At the OFR2 level, In6NbSbTe4 (space group C2/m, no. 12) shows a theoretical bandgap energy of 0.0 eV.
According to r²SCAN+D3(BJ), BaRaCaTeO6 (space group F-43m) has a theoretical bandgap energy of 4.1 eV.
According to r²SCAN, VCr2Cu (space group P4mm, no. 99) has a theoretical bandgap energy of 0.0 eV.
At the evGW0@r²SCAN level, ScPO4 (space group P21/c) shows a theoretical bandgap energy of 5.8 eV. As measured, ScPO4 (I41/amd) has a band gap of 7.2 eV.
At the HSE level, Sr4Ta2O9 (space group P63/m) shows a theoretical bandgap energy of 5.9 eV. In experiments on Sr4Ta2O9 (cubic), the band gap is 4.81 eV (powder).
At the r²SCAN level, Rb2ZnGaAs2Br (space group I-4m2, no. 119) shows a theoretical bandgap energy of 0.0 eV.
According to HSE, SbNH3F6 (space group C2/c, no. 15) has a theoretical bandgap energy of 7.5 eV.
At the GW (G0W0@PBE) level, Rb2SeBr4 (space group I4/mmm, no. 139) (-1% biaxial strain in the (110) plane) shows a theoretical bandgap energy of 3.8 eV.
At the r²SCAN level, CrSi2-type WAl2 shows a theoretical bandgap energy of 0.0 eV.
At the HSEsol level, Cs2ZnTiS4 (space group Fddd, no. 70) shows a theoretical bandgap energy of 3.5 eV.
At the r²SCAN+rVV10 level, cubic K3Sb shows a theoretical bandgap energy of 1.4 eV. Experimentally, it has a band gap of 1.4 eV (cubic, p-type photocathode).
According to HSE, RaSe2 (space group C2/c) has a theoretical bandgap energy of 1.8 eV.